DFT results

Q: What does r2SCAN+rVV10 give for Rb₃UTe₄ in P2/c?
A: The E_hull is 31 meV per atom, the cohesive energy (E_coh) is 3.45 eV per atom, the ρ_calc is 4.95 g/cm^3 and the formation energy per atom including spin-orbit coupling is -1.150 eV per atom.

Q: What does DFT (r2SCAN) give for La₇Pt₅Ag in Cmcm?
A: The average partial charge on lanthanum by Bader partitioning is 1.44 e, the average partial charge on platinum by Bader partitioning is -1.72 e and the average partial charge on silver by Bader partitioning is -1.51 e.

Q: What does PBEsol+SOC give for sodium tantalum oxide in Pm-3m (on the lattice of NaUO3) (remark: doubtful)?
A: The directionally averaged hole effective mass (harmonic mean) is 1.966 mₑ.

Task: estimate the HSE12s result for cubic Laves phase NbCo₂ (+3% uniaxial strain along [111]).
Answer: minimum optical phonon frequency ω_min at the Γ point (imaginary modes negative) 66.36 cm⁻¹

Task: estimate the r2SCAN+rVV10 result for Sc₄TiVPd₆ in C2/m (remark: doubtful).
Answer: average volume per atom 16.9 Å3/atom

Task: estimate the DFT (r2SCAN) result for Fe2P-type Pt₂Ge in P-62m.
Answer: N_5d(EF) of Pt in states/(eV·Pt atom) 0.14, N_4s(EF) of Ge in states/(eV·Ge atom) 0.047 and N_4p(EF) of Ge in states/(eV·Ge atom) 0.17

Task: estimate the r2SCAN+rVV10 result for NH₄(H₃PO₄)(H₂PO₄) in P2₁/c.
Answer: calculated VBM–CBM gap 6.30 eV

Q: What does HSE06 + SOC give for Si0.5Ge0.5/Ge on Si0.5Ge0.5(001)?
A: The band offset CBM(Ge) − CBM(Si₀.₅Ge₀.₅) is 0.238 eV, the band offset VBM(Si₀.₅Ge₀.₅) − VBM(Ge) is -0.525 eV, the calculated bandgap of Si₀.₅Ge₀.₅ is 0.968 eV and the calculated bandgap of Ge is 0.681 eV.

Task: estimate the the study of a defect in HSE06 (with r2SCAN's lattice and size correction) result for a Cu dopant on a Zn site in β-zinc diphosphide.
Answer: HSE06 donor charge transition level below the conduction band minimum 1.30 eV, HSE06 defect acceptor level above the VBM 0.54 eV and HSE06 energy separation between the deepest defect level and the nearest band edge 0.54 eV

Task: estimate the DFT (r2SCAN) result for NaAlPo2 in I4/mcm.
Answer: static relative permittivity 18.9

Q: What does r2SCAN + SOC give for Pb₂CdUO₆ in P2₁/c?
A: The undoped thermopower at 900 K with ∇T along the direction of best electrical conduction is 916 μV K⁻¹, the thermoelectric power of the undoped crystal along its second-best conducting axis at 900 K is 933 μV K⁻¹ and the thermopower S at 900 K (undoped, direction of third-highest electrical conductivity) is 794 μV K⁻¹.

Q: What does DFT (r2SCAN) give for barium yttrium niobate in I4/m?
A: The Vzz(Nb) is 0.151 ×10²¹ V/m², the Nb quadrupolar asymmetry parameter ηQ is 0.00, the unsigned quadrupole coupling constant (QCC) of Nb is 1.17 MHz and the highest ν_NQR(Nb) is 0.195 MHz.

Task: estimate the DFT (r2SCAN) result for SrSn(AsO₄)₂ in C2/m.
Answer: formation energy -1.90 eV per atom

Q: What does r2SCAN + SOC give for electrons in the conduction band of Sr₂Pt₃O₈ in C2/m (remark: The undoped crystal's own electrons and holes change the coefficient by 10 μV/K or more up to 10¹⁸ per cm³ at 900 K, and the second set's often at heavier doping and lower temperature too. Those values hang on the gap, and on giving electrons and holes the same relaxation time. r2SCAN usually makes a gap too narrow. HSE06 gives these bands a gap of 2.90 eV)?
A: The largest ratio of power factor to scattering time at 300 K is 11 ×10¹⁰ W/(m K² s), the largest ratio of power factor to scattering time at 600 K is 17 ×10¹⁰ W/(m K² s) and the largest ratio of power factor to scattering time at 900 K is 17 ×10¹⁰ W/(m K² s).

Task: estimate the LAK result for δ-NaAsSe₂.
Answer: unit cell dimension a 5.952 Å, length of lattice vector b 24.543 Å and lattice constant c 12.059 Å
In the lab, it shows a = 5.83, b = 24.27, c = 11.82 Å (diffraction, on the paper's own axes).

Q: What does DFT (r2SCAN) give for Sr₂ZnCoO₂Se₂ in P3m1?
A: The bulk-to-shear modulus ratio is 2.03, the vl is 4.58 km s⁻¹, the shear wave velocity is 2.50 km s⁻¹, the average acoustic velocity is 2.78 km s⁻¹, the T_Debye is 304 K and the amorphous limit of the lattice thermal conductivity is 0.71 W/m·K.

Q: What does HSE06+BSE give for hafnium dioxide in C2/m (on the lattice of TiO2)?
A: The binding energy Eb of the lowest-energy direct exciton is 0.694 eV and the n(589 nm) with excitonic effects is 2.058.
In the lab, unstrained HfO2 (phase not stated) shows a refractive index of 2.08 (at 600 nm, 298 K).

Task: estimate the r2SCAN+rVV10 result for C14H18Cl4MoN2 in C2/m.
Answer: bulk elastic modulus 14 GPa

Q: What does DFT (r2SCAN) give for potassium tetracyanopalladate in P2₁/c?
A: The E_hull is 94 meV per atom, the cohesive energy (E_coh) is 5.22 eV per atom and the ρ_calc is 2.15 g/cm^3.

Q: What does DFT (PBEsol) give for ScAgSn in F-43m?
A: The density of electronic states g(E) within roughly 0.2 eV on either side of the Fermi level is 0.144 states/eV per atom.

Task: estimate the DFT (r2SCAN) result for BaAuSF in Cmme.
Answer: bulk-to-shear modulus ratio 2.66, vl 3.32 km s⁻¹, shear wave velocity 1.66 km s⁻¹, average acoustic velocity 1.87 km s⁻¹, T_Debye 197 K and amorphous limit of the lattice thermal conductivity 0.47 W/m·K

Q: What does DFT (r2SCAN) give for CsAgInF₆ in Imma?
A: The Vzz(Cs) is 4.07 ×10²¹ V/m², the Cs quadrupolar asymmetry parameter ηQ is 0.86, the unsigned quadrupole coupling constant (QCC) of Cs is 0.338 MHz, the highest ν_NQR(Cs) is 0.067 MHz, the Vzz(Ag) is 23.2 ×10²¹ V/m² and the Ag quadrupolar asymmetry parameter ηQ is 0.11.

Q: What does r2SCAN+rVV10 with HSE06 band edges give for Cu(100) on top of ScN(100) (remark: this method failed a lab check: a barrier's change between two metals on one substrate)?
A: The n-type barrier height is 0.0677 eV and the p-type barrier height is 0.856 eV.

Q: What does r2SCAN+rVV10 with HSE06 band edges give for the As self-interstitial in monoclinic arsenic(III) telluride (remark: further charges may be stable; From another starting structure this defect rearranged the whole cell, so a lower form exists, its energies are upper limits, and its levels may be wrong)?
A: The (3+/+) defect level above the top of the valence band is 0.44 eV and the (3+/+) defect level below the bottom of the conduction band is 0.32 eV.

Task: estimate the r2SCAN+rVV10 result for In₄PbBi₃ in I4/mcm.
Answer: ρ_calc 9.23 g/cm^3, decomposition energy ΔEd (compound minus competing phases) 53 meV per atom, cohesive energy (E_coh) 2.64 eV per atom and D(EF) 0.41 per eV per atom

Task: estimate the r2SCAN+rVV10 result for FrP₅ in Pmc2₁.
Answer: formation energy -0.30 eV per atom

Q: What does hybrid DFT (HSE06) give for the complex formed by a Si vacancy and an O vacancy in sinoite (disilicon dinitride oxide) (remark: v_O–v_Si(-3) may not be converged)?
A: The (2-/3-) defect level above the top of the valence band is 4.20 eV and the (2-/3-) defect level below the bottom of the conduction band is 2.41 eV.

Q: What does r2SCAN+rVV10 give for AlSeCl₇ in P1?
A: The band gap pressure coefficient is 46.3 meV/GPa, the calculated bandgap volume deformation potential αV is -0.59 eV, the calculated volume deformation potential of the minimum direct band gap is -0.59 eV and the bulk modulus B is 12.7 GPa.

Q: What does DFT (r2SCAN) give for ZrV₂N in P4/nmm?
A: The minimum optical phonon frequency ω_min at the Γ point (imaginary modes negative) is 89.90 cm⁻¹.

Q: What does DFT (r2SCAN) give for M'-lutetium orthotantalate in P2/c?
A: The elastic tensor component C44 is 50.6 GPa, the elastic tensor component C55 is 80.1 GPa, the elastic tensor component C66 is 73.9 GPa, the elastic tensor component C15 is 10.2 GPa, the elastic tensor component C25 is -24.0 GPa and the elastic tensor component C35 is 12.8 GPa.

Q: What does r2SCAN+rVV10 give for CuAl₂(110) on top of SrSnO₃(010)?
A: The minimum distance across the interface d_min is 1.72 Å and the interface dipole Δ is 1.01 eV.

Q: What does DFT (r2SCAN) give for Ag₃BiS₃ in R-3?
A: The average Bader volume of Ag is 20.1 Å3, the average Bader volume of Bi is 21.5 Å3 and the average Bader volume of S is 25.1 Å3.